{"formula": "VAsO5 (P21/c, Z = 4, 298 K, diffraction)", "source": "experimental", "unit cell volume [Å³]": 333.6}
{"formula": "Ca3CuIrO6 (C2/c, 44 atoms per cell, diffraction)", "source": "experimental", "unit cell volume [Å³]": 542.7}
{"formula": "ZrI3 (Pmmn, 16 atoms per cell, 293 K, diffraction)", "source": "experimental", "unit cell volume [Å³]": 613.4}
{"formula": "In6S7 (P21/m, 26 atoms per cell, diffraction)", "source": "experimental", "unit cell volume [Å³]": 594.3}
{"formula": "AgCl (rock salt, Fm-3m, 8 atoms per cell, 293 K)", "source": "experimental", "unit cell volume [Å³]": 170.5}
{"formula": "BaCO3 (Pnma, 20 atoms per cell, diffraction)", "source": "experimental", "unit cell volume [Å³]": 303.8}
{"formula": "BaMn3P4O14 (P21/c, 44 atoms per cell, 293 K, diffraction)", "source": "experimental", "unit cell volume [Å³]": 556.9}
{"formula": "Sm3S4 (I-43d, Z = 4, diffraction)", "source": "experimental", "unit cell volume [Å³]": 623.5}
{"formula": "LiMn2O4 (spinel, Fd-3m, 56 atoms per cell, 298 K)", "source": "experimental", "unit cell volume [Å³]": 556.4}
{"formula": "PrAs (NaCl structure, Fm-3m, Z = 4)", "source": "experimental", "unit cell volume [Å³]": 219}
{"formula": "NdCu4P2 (Pnnm, Z = 6, diffraction)", "source": "experimental", "unit cell volume [Å³]": 630.4}
{"formula": "SnLa3C (cubic antiperovskite, Pm-3m, 5 atoms per cell)", "source": "experimental", "unit cell volume [Å³]": 135.2}
{"formula": "UBrN (P4/nmm, Z = 2, diffraction)", "source": "experimental", "unit cell volume [Å³]": 123.7}
{"formula": "C7H9N (Fdd2, Z = 8, 120 K, diffraction)", "source": "experimental", "unit cell volume [Å³]": 1289}
{"formula": "Bi (rhombohedral, R-3m, hexagonal axes, 6 atoms per cell, 298 K)", "source": "experimental", "unit cell volume [Å³]": 212.3}
{"formula": "BiFeO3 (rhombohedrally distorted perovskite, R3c, hexagonal axes, Z = 6, hexagonal setting, X-ray diffraction)", "source": "experimental", "unit cell volume [Å³]": 373.8}
{"formula": "Sc3RuC4 (C2/m, Z = 4, 293 K, diffraction)", "source": "experimental", "unit cell volume [Å³]": 367.9}
{"formula": "Bi2Te3 (rhombohedral tetradymite, R-3m, hexagonal axes, Z = 3, hexagonal setting, diffraction)", "source": "experimental", "unit cell volume [Å³]": 508}
{"formula": "V3Co (A15, Pm-3n, 8 atoms per cell)", "source": "experimental", "unit cell volume [Å³]": 102.2}
{"formula": "BaTiO3 (P63/mmc, Z = 6, 296 K, diffraction)", "source": "experimental", "unit cell volume [Å³]": 396.2}
{"formula": "NaLiNiPO4F (P21/c, 36 atoms per cell, 293 K, diffraction)", "source": "experimental", "unit cell volume [Å³]": 379.3}
{"formula": "Pr2Pd3Ge5 (U2Co3Si5-type orthorhombic, Ibam, Z = 4, powder XRD)", "source": "experimental", "unit cell volume [Å³]": 753.6}
{"formula": "RbCrF3 (tetragonal distorted perovskite, I4/mcm, 20 atoms per cell)", "source": "experimental", "unit cell volume [Å³]": 305.8}
{"formula": "Ba2Mg3Al (P63/mmc, Z = 4, 293 K, diffraction)", "source": "experimental", "unit cell volume [Å³]": 705.8}
{"formula": "K2CdP2O7 (C2/c, Z = 4, diffraction)", "source": "experimental", "unit cell volume [Å³]": 661.2}
{"formula": "Lu2Ge2O7 (P41212, 44 atoms per cell)", "source": "experimental", "unit cell volume [Å³]": 553.3}
{"formula": "AgI (hexagonal, P63mc, Z = 2)", "source": "experimental", "unit cell volume [Å³]": 136.9}
{"formula": "Gd2Mo3O12 (Pba2, 68 atoms per cell, diffraction)", "source": "experimental", "unit cell volume [Å³]": 1158}
{"formula": "LaGaGe (LaPtSi-type tetragonal, I41md, Z = 4, 300 K, powder XRD)", "source": "experimental", "unit cell volume [Å³]": 276.4}
{"formula": "Ca2ZnN2 (I4/mmm, 10 atoms per cell)", "source": "experimental", "unit cell volume [Å³]": 162.6}
{"formula": "CoSb2O6 (trirutile, P42/mnm, Z = 2)", "source": "experimental", "unit cell volume [Å³]": 200.5}
{"formula": "MgV2O4 (Fd-3m, Z = 8)", "source": "experimental", "unit cell volume [Å³]": 599.5}